DFT results

Within r²SCAN+rVV10, NaRhTe2 (P-3m1, trigonal) is found to have a hole mass (in the ab plane) of 0.69 m_e and a hole mass (along c) of 0.58 m_e.
Within hybrid DFT (HSE06), a substitutionally disordered alloy of FexAl1−xBO3 (x = 0.25) (R-3c, rhombohedral) is found to have a calculated band gap of 3.95 eV.
Within DFT (r2SCAN), SrCu2SiS4 (I-42m, tetragonal) (+2.4% (001) biaxial strain) is found to have a lowest optical phonon at the zone centre (negative if imaginary) of 41.82 cm⁻¹, a mean electronic relative permittivity of 6.351 and a long-wavelength refractive index (mean over directions) of 2.520.
Within DFT (PBEsol), Co2WAl (P4/mmm, tetragonal) is found to have a lowest optical phonon at the zone centre (negative if imaginary) of 157.3 cm⁻¹.
Within DFT (r2SCAN), YBi(PO4)2 (I-4m2, tetragonal) (absolute temperature 300 K) is found to have a cubic forces at classical thermal displacements percent of harmonic of 13, a four phonon percent of heat carrying phonons scattering of 7 and a tunnelling percent of conductivity of 4.
Within DFT (r2SCAN), Zr3RhN (Cmcm, orthorhombic) is found to have a resistivity times mean free path along worst axis of 24.9 ×10⁻¹⁶ Ω m².
Within hybrid DFT (HSE06), NiCoFeO4 (Imma, orthorhombic) is found to have an electronic permittivity of 5.76, a refractive index of 2.40, a birefringence of 0.185, a reflectance below the gap of 0.170 and an electronic polarisability of 10.1 Å³ per formula unit.
Within r²SCAN+rVV10, RaSrPo2 (R-3m, rhombohedral) is found to have a formation energy of -1.75 eV/atom.
La2Ni2O5 (C2/c, monoclinic) was studied in hybrid DFT (HSE06), where its calculated least direct gap equals 3.28 eV.
Within r²SCAN with HSE06 band edges, Mo_Si in zircon-type hafnium(IV) silicate (optimal growth conditions for forming the defect) is found to have a formation energy with Fermi level in mid gap of 2.60 eV.
Within HSE06 with spin-orbit coupling, TlBaPbBiAsF5 (Pmn2_1, orthorhombic) is found to have a spin splitting at the conduction edge in HSE06 of 449 meV, a band gap with spin-orbit coupling in HSE06 of 0.14 eV, a spin splitting at the valence edge in HSE06 of 66 meV, an excess of the least direct gap over the band gap with spin-orbit coupling in HSE06 of 0.02 eV and a valley splitting of the valence edge in HSE06 of 0.000 meV.
MgPo2 (Pnnm, orthorhombic) was studied in DFT (r2SCAN), where its shear modulus equals 15 GPa and its Young's modulus equals 38 GPa.
A neutral Ru vacancy in RuCu2Al3 (P4/mmm) (24-atom cell, from the pure elements) was studied in r²SCAN+SOC, where its formation energy equals 2.26 eV.
Within DFT (PBEsol), K2AlGaSe4 (C2, monoclinic) is found to have a density of 3.496 g/cm³, a mean distance to the nearest neighbour of 2.638 Å, a lattice constant a of 8.180 Å, a lattice constant b of 10.71 Å, a lattice constant c of 6.176 Å and a β of the conventional cell of 120.5 °.
K5LiIn2NHS5 (P1, triclinic) was studied in derived from HSE06, and from the study of self-trapping (r²SCAN+rVV10, with the carrier's self-interaction removed), with any spin-orbit correction, where its calculated band gap, with any spin-orbit shift, less the depth of the self-trapped hole's level equals 1.63 eV.
Within DFT (r2SCAN), TiMnCo4Ge2 (Amm2, orthorhombic) is found to have a calculated band gap of 0.00 eV.
Within WC, KIF2 (P6_3/mmc, hexagonal) (-3% (10-10) biaxial strain) is found to have a calculated smallest direct gap of 1.426 eV.
Within HSE06+BSE, Rb2PdH6 (Fm-3m, cubic) (uniaxial [110] strain of -1.6%) is found to have a refractive index at 589 nm with excitons of 1.973.
stannous selenide (P2_1/m, monoclinic) (uniaxial [100] strain of -3%) was studied in rVV10, where its volume equals 28.0 Å³/atom. Experimentally, unstrained SnSe (Fm-3m) has a volume of 27.27 Å³/atom (diffraction).
Within DFT (r2SCAN), B7P3As2Sb2 (R3m) is found to have a volume of 14.1 Å³/atom.
Within hybrid DFT (HSE06), LiDyS2 (R-3m, rhombohedral) (remark: 4f levels left out) is found to have a calculated band gap of 2.84 eV.
Within DFT (r2SCAN), Hf2TiRu3 (P4/mmm, tetragonal) is found to have a calculated band gap of 0.00 eV.
YAgSnS4 (Imma) was studied in DFT (r2SCAN), where its mean longitudinal polar phonon equals 34 meV.
Within DFT (r2SCAN), Sc12Co6In (Im-3, cubic) is found to have a largest atomic moment of 0.80 μB, a magnetisation of 0.03 T, a size of the spin polarisation at Fermi level of 34 % and a lead of parallel spins over the best other order of 12 meV per magnetic atom.
Within r²SCAN+rVV10, a-Zn0.57Mg0.2Ga0.14Al0.09O1.12 (remark: a learned potential made the glass) is found to have a mean Born charge (Al) of 2.65 e, a mean Born charge (Ga) of 2.76 e, a mean Born charge (Mg) of 2.02 e, a mean Born charge (O) of -1.96 e and a mean Born charge (Zn) of 2.04 e.
Na2Ti2Bi2O (I4/mmm, tetragonal) was studied in DFT (r2SCAN), where its sizes of spin moments (with spin-orbit coupling, Ti) equals 0.60 μB.
Within r²SCAN+U, Mn13Al4Sb2Si2O28 (C2/m, monoclinic) is found to have a net spin moment (with spin-orbit coupling) of 5.00 μB per formula unit.
HfZrNb2Ge2 (I4mm) was studied in hybrid DFT (HSE06), where its lowest optical phonon at the zone centre (negative if imaginary) equals 107.3 cm⁻¹.
Within DFT (PBEsol), FePt2Ga (I4/mmm, tetragonal) is found to have a bulk modulus of 219 GPa.
amorphous La59Si41 oxide was studied in r²SCAN+rVV10 (remark: a learned potential made the glass), where its Cahill-Pohl minimum thermal conductivity at 300 K equals 0.79 W/(m K), its Cahill-Pohl minimum thermal conductivity at high temperature equals 0.86 W/(m K), its longitudinal speed of sound equals 4.67 km/s and its transverse speed of sound equals 2.30 km/s.
C_N in ordered Ga0.5Al0.5N (Pmc2_1, orthorhombic) (2a site (0, 0.17, 0.39), most favorable growth conditions for the defect) was studied in r²SCAN with HSE06 band edges, where its formation energy with Fermi level at valence band top (charge 0) equals 3.17 eV and its formation energy with Fermi level at valence band top (charge -1) equals 4.66 eV.
zinc diarsenide (Pa-3, cubic) was studied in hybrid DFT (HSE06) (remark: doubtful: it includes the strain energy of another functional's geometry), where its formation energy equals 0.16 eV/atom. Experimentally, ZnAs2 (P21/c) has a formation enthalpy of -7.6 kcal/mol (298 K).